Simulation summary

PBEsol gives Rb2CuBi (Cmcm) a lowest zone-center optical phonon frequency (negative if imaginary) of 11.77 cm^-1. r2SCAN predicts that Zr2AlB2 (Cmmm) has an Im ε_inter at ħω = 3 eV of 17 and an Im ε_inter at ħω = 5 eV of 11. r2SCAN predicts that Sc4ZrN4 (I4/m) has an unscreened plasma frequency of 3.26 eV, a vF,rms of 4.53 ×10⁵ m/s, a ρ0 × λ of 22.6 ×10⁻¹⁶ Ω m², a minimum plasma frequency of 2.54 eV, a largest principal value of ωp of 3.56 eV and a product of resistivity and electron mean free path along the most favourable axis of 20.5 ×10⁻¹⁶ Ω m². r2SCAN+rVV10 predicts that BaPbSnBr6 (P42nm) has an energy above the convex hull of 92 meV per atom, a cohesion energy of 3.35 eV/atom, a density ρ of 4.41 g/cm3 and a formation energy with SOC of -1.352 eV/atom. r2SCAN+U gives Ca3CoAl4O10 (Pca21) a μ_0M_s of 0.15 T. r2SCAN predicts that CaRh3GaSi (P-6m2) has an electric field gradient (EFG) Vzz at calcium nuclei of 1.54 ×10²¹ V/m², a Ca-site field-gradient asymmetry parameter of 0.00, a magnitude of the Ca quadrupole coupling constant of 1.52 MHz, a highest Ca NQR frequency of 0.326 MHz, an electric field gradient (EFG) Vzz at rhodium nuclei of 8.48 ×10²¹ V/m² and a Rh-site field-gradient asymmetry parameter of 0.34. optB86b-vdW predicts that the (010) surface plane of MoBiO4 (Pnc2) (d_slab = 8.1 Å) has a total magnetic moment per atom of 0.17 Bohr magnetons per atom. r2SCAN+rVV10 gives La6AuAs5 (C2/m) a shear elastic modulus of 35.3 GPa, an E of 90.6 GPa, a Poisson's ratio σ of 0.28, a density ρ of 6.61 g/cm3, a bulk modulus of 69.5 GPa and an elastic anisotropy index Aᵁ of 1.2. PBEsol gives RbLaF4 (P4/mmm) a cell volume per atom of 17.9 A^3/atom. As measured, RbLaF4 (Pnma) has a volume of 16.84 Å³/atom (295 K, diffraction). r2SCAN with independent particles and HSE06's gap, where absorption reaches 1 per μm gives kesterite Cu2ZnSnS4 (structure relaxed at the r²SCAN level) a theoretical optical gap E_opt of 1.36 eV. r2SCAN predicts that Ag3Ni2O4 (P63/mmc) has an abs. cross section per particle volume (small sphere in water, 400–700 nm) of 18 μm²/μm³ and an abs. cross section per particle volume (small sphere in water, 700–1350 nm) of 12 μm²/μm³. r2SCAN predicts that Rb3AuGe4 (Pmmn) has a density ρ of 4.64 g/cm3, an energy relative to the most stable decomposition products of -46 meV per atom and a cohesion energy of 2.96 eV/atom.